Computed values

Task: estimate the DFT-HSE06 result for triclinic C14H13NO2 [P-1, no. 2].
Answer: calculated lowest direct bandgap 3.06 eV and calculated band gap with SOC 3.04 eV

Task: estimate the DFT-HSE06 result for tetragonal NbNaO3 [P4/mbm, no. 127].
Answer: calculated lowest direct bandgap 3.34 eV and calculated band gap with SOC 2.97 eV
Measurements on NbNaO3 (Pbcm) find a smallest direct gap of 4.45 eV (295 K, spectroscopic ellipsometry) and a band gap of 3.78 eV (295 K, spectroscopic ellipsometry).

Q: What does DFT-HSE06 give for monoclinic Cr2GaNa3S6 [C2/m, no. 12]?
A: The calculated lowest direct bandgap is 2.97 eV.

Task: estimate the DFT-r2SCAN result for triclinic BeBaP2O7 [P-1, no. 2].
Answer: calculated lowest direct bandgap 6.61 eV

Task: estimate the DFT-HSE06 result for hexagonal AlScCO [P63mc, no. 186].
Answer: calculated lowest direct bandgap 3.45 eV

Task: estimate the vdW-DF-cx result for triclinic NbTlI3Br2Cl [P1, no. 1].
Answer: calculated lowest direct bandgap 0.94 eV

Q: What does DFT-HSE06 give for triclinic VP2O4Cl7 [P-1, no. 2]?
A: The calculated lowest direct bandgap is 3.18 eV and the calculated band gap with SOC is 3.16 eV.

Q: What does DFT-HSE06 give for monoclinic Sr3BaP2Br2 [Cm, no. 8]?
A: The calculated lowest direct bandgap is 2.20 eV and the calculated band gap with SOC is 2.11 eV.

Q: What does r2SCAN+rVV10 give for hexagonal CuMg2Ca2P3 [P63/mmc, no. 194]?
A: The calculated lowest direct bandgap is 1.76 eV.

Q: What does optB88-vdW give for KNb3O8 [Cmcm]?
A: The calculated lowest direct bandgap is 2.73 eV.

Q: What does evGW0 give for CsB3O5 [P212121] (on the r2SCAN structure)?
A: The calculated lowest direct bandgap is 9.24 eV.
Measurements on CsB3O5 (P212121) find an optical gap of 7.42 eV (absorption edge).

Q: What does DFT-HSE06 give for InRhCl6 [C2]?
A: The calculated lowest direct bandgap is 3.54 eV and the calculated band gap with SOC is 3.41 eV.

Q: What does DFT-HSE06 give for trigonal Y2CI2 [P-3m1, no. 164]?
A: The calculated lowest direct bandgap is 1.60 eV, the calculated band gap with SOC is 0.89 eV and the calculated smallest same-k valence-to-conduction gap with SOC is 1.58 eV.

Task: estimate the r2SCAN0 result for tetragonal Ru2Ge3 [P-4c2, no. 116].
Answer: calculated lowest direct bandgap 1.49 eV
In the lab, it shows a band gap of 0.34 eV (high-temperature, thermal gap).

Q: What does DFT-HSE06 give for monoclinic C16H12FeN8 [C2/c, no. 15]?
A: The calculated lowest direct bandgap is 3.38 eV and the calculated band gap with SOC is 3.38 eV.

Task: estimate the DFT-HSE06 result for anti-bixbyite Mg3P2.
Answer: calculated lowest direct bandgap 2.23 eV
Experiment gives it a band gap of 1.6 eV (approximate value).

Task: estimate the DFT-HSE06 result for strontiohurlbutite (SrBe2P2O8).
Answer: calculated lowest direct bandgap 7.73 eV and calculated band gap with SOC 7.73 eV

Q: What does DFT-HSE06 give for rhombohedral HfSc3Ag3Te8 [R-3m, no. 166]?
A: The calculated lowest direct bandgap is 0.97 eV, the calculated band gap with SOC is 0.42 eV and the calculated smallest same-k valence-to-conduction gap with SOC is 0.65 eV.

Q: What does DFT-HSE06 give for CuHg2GaS4 [I-4]?
A: The calculated lowest direct bandgap is 0.98 eV.

Q: What does DFT-HSE06 give for monoclinic SeI3 [C2/m, no. 12]?
A: The calculated lowest direct bandgap is 2.12 eV, the calculated band gap with SOC is 1.66 eV and the calculated smallest same-k valence-to-conduction gap with SOC is 2.01 eV.

Q: What does PBE0 give for orthorhombic ScSmO3 [Pnma, no. 62] (geometry optimized with r2SCAN) (remark: 4f levels left out)?
A: The calculated lowest direct bandgap is 6.99 eV.
Experimentally, ScSmO3 (Pnma) has a band gap of 5.55 eV (film, ellipsometry).

Q: What does DFT-HSE06 give for C12H12AgCuN3O7 [P-1]?
A: The calculated lowest direct bandgap is 3.73 eV.

Task: estimate the DFT-HSE06 result for Rb2IrCl4F2 [C2/m].
Answer: calculated lowest direct bandgap 1.79 eV

Q: What does DFT-r2SCAN give for orthorhombic ZrGe2O6 [Pbcn, no. 60]?
A: The calculated lowest direct bandgap is 3.68 eV.

Task: estimate the DFT-HSE06 result for orthorhombic GeO [Pbcm, no. 57].
Answer: calculated lowest direct bandgap 3.63 eV and calculated band gap with SOC 3.08 eV

Q: What does DFT-HSE06 give for monoclinic CuAgNa2F6 [P21/c, no. 14]?
A: The calculated lowest direct bandgap is 1.36 eV.

Q: What does DFT-HSE06 give for orthorhombic PdCoCa2O5 [Cmc21, no. 36]?
A: The calculated lowest direct bandgap is 1.41 eV.

Q: What does r2SCANh give for Ruddlesden-Popper Ti2Ca3O7?
A: The calculated lowest direct bandgap is 3.81 eV, the density ρ is 3.84 g/cm3 and the E_hull (compound itself excluded from the hull) is 10 meV/atom.
In experiments on Ti2Ca3O7 (Cmc21), the band gap is 3.94 eV (single crystal, 300 K, optical absorption) and the density is 3.75 g/cm³ (annealed at 1200 C).

Q: What does DFT-HSE06 give for orthorhombic In2SiO5 [Pnnm, no. 58]?
A: The calculated lowest direct bandgap is 3.97 eV and the calculated band gap with SOC is 3.84 eV.

Task: estimate the DFT-HSE06 result for Ca2BiMnO6 [P21/m].
Answer: calculated lowest direct bandgap 1.83 eV and calculated band gap with SOC 1.61 eV

Q: What does DFT-r2SCAN give for PbVSbO6 [P312]?
A: The calculated lowest direct bandgap is 0.76 eV and the calculated band gap with SOC is 0.74 eV.

Task: estimate the DFT-HSE06 result for monoclinic Pb2BaCs2Se4 [C2/m, no. 12].
Answer: calculated lowest direct bandgap 1.67 eV, calculated band gap with SOC 1.48 eV and calculated smallest same-k valence-to-conduction gap with SOC 1.51 eV